- GaIrCu2 [P4/mmm]: HSE softest optical mode frequency at q = 0 (negative if unstable) 139.9 cm-1
- Al4RhSrSi2 [P4/mmm]: r²SCAN EFG Vzz (Sr) 2.93 ×10²¹ V/m², Sr-site field-gradient asymmetry parameter 0.00, absolute value of eQV_zz/h at the strontium nucleus 21.6 MHz, highest Sr NQR frequency 3.60 MHz, EFG Vzz (Rh) -4.37 ×10²¹ V/m², Rh-site field-gradient asymmetry parameter 0.00
- GaAlNP [P1], uniaxial strain ∥ [100]: +2.25%: LDA E_strain 3.103 meV/atom, σ (uniaxial, tension positive) 3.297 GPa
- TlCdN3O6 [R3]: r²SCAN maximum thickness-shear-mode (TSM) coupling coefficient k² 1.7 %, maximum clamped-film piezoelectric constant e31,f 0.22 C/m², max. energy harvesting FoM 0.51 GPa
- Sc4SeS4 [C2/m]: r²SCAN volume-normalised absorption cross-section of a small spherical particle in water over 400–700 nm 6.7 μm²/μm³, volume-normalised absorption cross-section of a small spherical particle in water over 700–1350 nm 24 μm²/μm³
- Co6Mn5Si [Immm]: r²SCAN density of electronic states at εF 0.49 per eV per atom
- Fe4MnVSi2 [R-3m]: r²SCAN 450 nm reflectance 61 %, 550 nm reflectance 56 %, 633 nm reflectance 56 %, 650 nm reflectance 55 %
- inverse Heusler CoFe2Si [F-43m]: vdW-DF3-opt2 total magnetic moment per atom 1.23 μB per atom [lab value: saturation moment per atom = 1.22 μB (polycrystal, 5 K, SQUID magnetometry at 5 T)]
- In3AgY2 [P3m1]: r²SCAN B0 67 GPa
- PdAuTeO6 [C2/c], at 300 K: r²SCAN lattice contribution to the thermal conductivity parallel to a 13 W/(m K), κL,b 14 W/(m K), lattice thermal conductivity along [001] 5.8 W/(m K)
- Al2RbCsI8 [R-3]: r2SCAN+rVV10 absolute value of eQV_zz/h at the rubidium nucleus 0.359 MHz, highest Rb NQR frequency 0.180 MHz, EFG Vzz (Al) -0.35 ×10²¹ V/m², Al-site field-gradient asymmetry parameter 0.00, absolute value of eQV_zz/h at the aluminum nucleus 1.22 MHz, highest Al NQR frequency 0.367 MHz
- Al41V4 [F-43m]: r²SCAN 450 nm reflectance 73 %, 550 nm reflectance 69 %, 633 nm reflectance 70 %, 650 nm reflectance 70 %